DFT results

SrAlGeF (P3m1), temperature: 300, grain: 20 | hybrid DFT (HSE06) | largest eigenvalue of the κ$_{l}$ tensor at 300 K (HSE06 + BTE): 3.98 W/(m K) | isotopically pure mean κ$_{L}$ at 300 K (HSE06, BTE): 3.82 W/(m K) | 4ph share of the total scattering rate of heat-carrying phonons at 300 K (HSE06 phonon BTE): 11.9 % | Λ$_{50}$ at 300 K (phonon BTE, HSE06): 27.7 nm | BTE-calculated a-axis lattice thermal conductivity κ$_{L}$ at T = 300 K at the HSE06 level: 3.98 W/(m K) | lattice thermal conductivity along the b axis at 300 K from the Boltzmann transport equation with HSE06: 3.98 W/(m K)
CaBi4O9 (P2/c) | hybrid DFT (HSE06) | largest eigenvalue of the κ$_{l}$ tensor at 300 K (HSE06 + BTE): 1.79 W/(m K)
Na$_{3}$TaNb$_{2}$O$_{6}$ (P$\bar{6}$m2), temperature: 300 | hybrid DFT (HSE06) | largest eigenvalue of the κ$_{l}$ tensor at 300 K (HSE06 + BTE): 41.57 W/(m K) | isotopically pure mean κ$_{L}$ at 300 K (HSE06, BTE): 29.01 W/(m K) | 4ph share of the total scattering rate of heat-carrying phonons at 300 K (HSE06 phonon BTE): 7.6 % | Λ$_{50}$ at 300 K (phonon BTE, HSE06): 50.1 nm | BTE-calculated a-axis lattice thermal conductivity κ$_{L}$ at T = 300 K at the HSE06 level: 41.57 W/(m K) | lattice thermal conductivity along the b axis at 300 K from the Boltzmann transport equation with HSE06: 41.57 W/(m K)
bismuth telluride iodide (F$\bar{4}$3m), temperature: 300 | hybrid DFT (HSE06) | largest eigenvalue of the κ$_{l}$ tensor at 300 K (HSE06 + BTE): 0.59 W/(m K) | isotopically pure mean κ$_{L}$ at 300 K (HSE06, BTE): 0.59 W/(m K) | 4ph share of the total scattering rate of heat-carrying phonons at 300 K (HSE06 phonon BTE): 14.0 % | Λ$_{50}$ at 300 K (phonon BTE, HSE06): 45.6 nm | BTE-calculated a-axis lattice thermal conductivity κ$_{L}$ at T = 300 K at the HSE06 level: 0.59 W/(m K) | lattice thermal conductivity along the b axis at 300 K from the Boltzmann transport equation with HSE06: 0.59 W/(m K); vs measured: BiTeI (P3m1): thermal conductivity 0.86 W/(m K) (in the basal plane, 295 K, less the electrons' part)
La$_{4}$O$_{4}$SeS$_{2}$ (Amm2), temperature: 300 | hybrid DFT (HSE06) | largest eigenvalue of the κ$_{l}$ tensor at 300 K (HSE06 + BTE): 7.73 W/(m K) | isotopically pure mean κ$_{L}$ at 300 K (HSE06, BTE): 6.21 W/(m K) | 4ph share of the total scattering rate of heat-carrying phonons at 300 K (HSE06 phonon BTE): 5.2 % | Λ$_{50}$ at 300 K (phonon BTE, HSE06): 32.7 nm | BTE-calculated a-axis lattice thermal conductivity κ$_{L}$ at T = 300 K at the HSE06 level: 6.96 W/(m K) | lattice thermal conductivity along the b axis at 300 K from the Boltzmann transport equation with HSE06: 7.73 W/(m K)
BeZnGe$_{2}$As$_{4}$ (I$\bar{4}$2m) | hybrid DFT (HSE06) | largest eigenvalue of the κ$_{l}$ tensor at 300 K (HSE06 + BTE): 32.39 W/(m K)